{"formula": "double perovskite barium indium tantalate", "xc": "DFT (PBEsol)", "cell volume per atom [A^3/atom]": 14.2}
{"formula": "C (carbon)", "sg": "Fd-3m, cubic", "case": "pressurized to 20 GPa", "xc": "MEAM (force field)", "cell volume per atom [A^3/atom]": 5.4, "measured": "C (Fd-3m) at ambient pressure: volume = 5.67 Å³/atom (323 K, diffraction)"}
{"formula": "Mo4SSeTe6", "sg": "Pm, monoclinic", "case": "uniaxial [010] strain of -0.75%", "xc": "rev-vdW-DF2", "cell volume per atom [A^3/atom]": 23.8}
{"formula": "layered lithium cobalt dioxide", "sg": "R-3m, rhombohedral", "case": "(10-10) plane strained biaxially by -1%", "xc": "DFT (PBEsol)", "cell volume per atom [A^3/atom]": 7.8, "measured": "unstrained LiCoO2 (R-3m): volume = 8.06 Å³/atom (diffraction)"}
{"formula": "CrInF5", "sg": "P-1, triclinic", "xc": "r²SCAN+U+rVV10", "cell volume per atom [A^3/atom]": 14.3}
{"formula": "InBr2 (indium(II) bromide)", "sg": "Pnna, orthorhombic", "xc": "r²SCAN+rVV10", "cell volume per atom [A^3/atom]": 34.5}
{"formula": "Ni5La2H8", "sg": "P31m, trigonal", "xc": "DFT (r2SCAN)", "cell volume per atom [A^3/atom]": 10.2}
{"formula": "Hf3NaCs4H2F19", "sg": "P21/m, monoclinic", "xc": "DFT (r2SCAN)", "cell volume per atom [A^3/atom]": 16.9}
{"formula": "ScCdGe", "sg": "P63mc", "xc": "DFT (PBEsol)", "cell volume per atom [A^3/atom]": 19.1}
{"formula": "Ni4LiAs2", "sg": "P42/mnm, tetragonal", "xc": "DFT (r2SCAN)", "cell volume per atom [A^3/atom]": 13.0}
{"formula": "Al3Zr4C6", "sg": "P-6m2, hexagonal", "xc": "DFT (r2SCAN)", "cell volume per atom [A^3/atom]": 12.5}
{"formula": "Fe2O3", "sg": "Pnma", "xc": "r²SCAN+U", "cell volume per atom [A^3/atom]": 17.2, "measured": "Fe2O3 (R-3c): volume = 10.04 Å³/atom (diffraction)"}
{"formula": "In3PAsBi", "sg": "C2, monoclinic", "xc": "SevenNet-0 (machine-learned potential)", "cell volume per atom [A^3/atom]": 31.7}
{"formula": "GaSrSiH", "sg": "P3m1, trigonal", "case": "(0001) plane strained biaxially by +1%", "xc": "r²SCAN+D3(BJ)", "cell volume per atom [A^3/atom]": 18.7, "measured": "unstrained GaSrSiH (P3m1): volume = 19.00 Å³/atom (diffraction)"}
{"formula": "defect chalcopyrite zinc indium telluride", "xc": "r²SCANh", "cell volume per atom [A^3/atom]": 34.2}
{"formula": "CsGeAs3O6", "sg": "R3m, rhombohedral", "xc": "DFT (r2SCAN)", "cell volume per atom [A^3/atom]": 21.6}
{"formula": "AuPdYGe2", "sg": "I-4m2, tetragonal", "xc": "DFT (r2SCAN)", "cell volume per atom [A^3/atom]": 18.9}
{"formula": "Ce3MgAlS7", "sg": "P63", "xc": "DFT (r2SCAN)", "cell volume per atom [A^3/atom]": 22.7}
{"formula": "half-Heusler MgLiSb", "xc": "DFT (PBE)", "cell volume per atom [A^3/atom]": 24.5}
{"formula": "Fe3Ti4", "sg": "P6/mmm, hexagonal", "xc": "DFT (PBE)", "cell volume per atom [A^3/atom]": 14.0}
{"formula": "BaLi2CsCl5", "sg": "P4/mmm, tetragonal", "xc": "r²SCAN+rVV10", "cell volume per atom [A^3/atom]": 26.3}
{"formula": "Ca2MgCuSb4", "sg": "P-4m2", "xc": "DFT (PBEsol)", "cell volume per atom [A^3/atom]": 24.8}
{"formula": "ZnSb2O6 (zinc antimonate)", "sg": "P-31m, trigonal", "xc": "DFT (r2SCAN)", "cell volume per atom [A^3/atom]": 11.6, "measured": "ZnSb2O6 (P42/mnm): volume = 11.19 Å³/atom (diffraction)"}
{"formula": "Mo3Ta", "sg": "Pm-3m, cubic", "xc": "DFT (PBEsol)", "cell volume per atom [A^3/atom]": 16.2}